First-principles data

- Hf₂Mo₃Zn in P4/mmm: DFT-r2SCAN ρ_calc 11.42 g cm⁻³, crystal binding energy relative to isolated atoms 5.29 eV per atom, N(E_F) 0.841 per eV per atom
- Fe₃Co₅Si₆ in P1̄: DFT-r2SCAN highest magnetic moment on any atom 2.98 μB, saturation magnetic polarisation J_s 0.71 T, magnitude of the spin polarisation P at the Fermi energy 97 %, energy gain of the FM state over the most stable alternative spin configuration 48.1 meV per magnetic atom
- ScZrOs₂ in Fm3̄m, (110) surface: DFT-r2SCAN surface energy σ 2.53 J/m^2
- alpha-germanium(II) telluride, +0.75% isotropic strain within the (0001) plane: DFT-PBEsol VRH shear modulus G 31.16 GPa, Young's modulus E in the Hill approximation 75.18 GPa, elastic tensor component C11 102.8 GPa, elastic tensor component C12 17.13 GPa, elastic tensor component C13 24.95 GPa; vs lab value: unstrained GeTe (R3m): shear modulus 20 GPa (resonant ultrasound spectroscopy at room temperature), Young's modulus 50.9 GPa (resonant ultrasound spectroscopy at room temperature)
- Rh₃SnH in Pm3̄m: isotropic Eliashberg theory in PBEsol superconducting critical temperature T_c from the isotropic Eliashberg equations 0.1 K
- TiSiC₂ in P3m1, +1.5% [112̄0] uniaxial strain: DFT-PBEsol volume 11.5 Å3/atom
- hexagonal trilithium phosphide in P6₃/mmc, +1% isotropic strain within the (112̄0) plane: DFT-PBE electron effective mass m* 0.30 m_e
- lithium pentaferrite in Imma: r2SCAN+U ρ_calc 4.70 g cm⁻³, ΔE vs. competing phases 32 meV/atom; vs lab value: Li0.5Fe2.5O4 (P4332): density 4.75 g/cm³ (ordered structure, x-ray)
- wurtzite gallium monoarsenide: the study of doping limits (r2SCAN, against HSE06's band edges) p-type Fermi-level pinning energy above the valence-band maximum -0.97 eV, n-type Fermi-level limit below E_C -0.23 eV
- TiPtSi in F4̄3m: PET-OMat-S (machine-learned potential) formation energy -0.95 eV per atom
- W in Im-3m: optB88-vdW B_0 303 GPa; vs lab value: bulk modulus 308 GPa (bcc)
- Cs₂AgCl₄ in P2₁/m: DFT-HSE06 net spin moment 0.00 μB per atom
- Bi2S3 in P-3m1: r2SCAN+D4 volume 26.7 Å3/atom; vs lab value: Bi2S3 (Pnma): volume 24.91 Å³/atom (diffraction)
- argentic fluoride in Cmce: r2SCANh highest magnetic moment on any atom 0.57 μB, saturation magnetic polarisation J_s 0.00 T, energy gain of the FM state over the most stable alternative spin configuration -48 meV per magnetic atom; vs lab value: AgF2 (Pbca): ordered moment 0.7 μB (powder, for Ag, neutron diffraction)
- KVMoCl6 in P1: r2SCAN+U+rVV10 highest magnetic moment on any atom 2.41 μB, saturation magnetic polarisation J_s 0.00 T, energy gain of the FM state over the most stable alternative spin configuration -356.1 meV per magnetic atom
- Cu₂TcOCl₄ in C2/m: r2SCAN+rVV10 ρ_calc 4.06 g cm⁻³, ΔE vs. competing phases 81 meV/atom, crystal binding energy relative to isolated atoms 3.76 eV per atom, N(E_F) 0.54 per eV per atom
- L12 TaRh₃: DFT (LDA) net spin moment 0.00 μB per atom
- AgPbO2 in C2/m: DFT-r2SCAN net spin moment 0.00 μB per atom
- chloromagnesite (anhydrous magnesium chloride), sheet, 1-layer-thick film: PET-MAD-S 1.6+D3(BJ) (machine-learned potential) cleaving energy 0.21 J/m^2
- WMoGe in P3m1: DFT-r2SCAN volume 15.6 Å3/atom
- BaPtGe in P213: DFT-PBE ρ_calc 8.41 g cm⁻³, ΔE vs. competing phases -180 meV/atom, crystal binding energy relative to isolated atoms 4.63 eV per atom, N(E_F) 0.22 per eV per atom
- TiMo₂ in I4/mmm: DFT-PBE volume 15.9 Å3/atom
- Cr₂OsO₆ in P4₂/mnm: r2SCAN+rVV10 highest magnetic moment on any atom 2.15 μB, saturation magnetic polarisation J_s 0.00 T, magnitude of the spin polarisation P at the Fermi energy 0.0 %, energy gain of the FM state over the most stable alternative spin configuration -32.9 meV per magnetic atom
- NaScCu₂P₂ in P3̄m1: DFT-r2SCAN ρ_calc 4.22 g cm⁻³, ΔE vs. competing phases -10 meV/atom, crystal binding energy relative to isolated atoms 4.06 eV per atom, N(E_F) 0.13 per eV per atom
- LaRh2P2 in P4/nmm: time-dependent LDA position of the main maximum of −Im(1/ε) in TD-DFT 26.2 eV
- LaBi(PO₄)₂ in I4̄m2: DFT-r2SCAN ρ_calc 5.53 g cm⁻³, ΔE vs. competing phases 40 meV/atom, crystal binding energy relative to isolated atoms 5.63 eV per atom
- KAc(SO₄)₂ in P4̄2m: DFT-r2SCAN formation energy -2.27 eV per atom
- beryllium-doped GaAs with a dopant concentration of 10^18.45 cm⁻³, grown at 660 °C and anion share 0.52: VASP (PBEsol with hybrid band edges) log10 of the hole concentration in cm⁻³ 18.45, log₁₀ of the charge carried by compensating defects in e per cm³ 13.95, dopant chemical potential relative to saturation -0.484 eV
- PtCu in P-6m2: DFT-r2SCAN volume 13.7 Å3/atom
- fluorite-type barium dibromide: r2SCAN+rVV10 calculated E_g 5.12 eV
- perovskite-type Sc₃InB: DFT-PBEsol volume 19.9 Å3/atom; vs lab value: volume 18.96 Å³/atom (diffraction)
- Sr₂RhIr₄B₄ in Fmmm: anisotropic Eliashberg theory in r2SCAN T_c (anisotropic Eliashberg, r2SCAN) 10.3 K